The first ionization energy of the osmium (Os) atom is 814 kJ/mol. Tables give the first ionization energy of cesium (Cs) as 376 kJ/mol.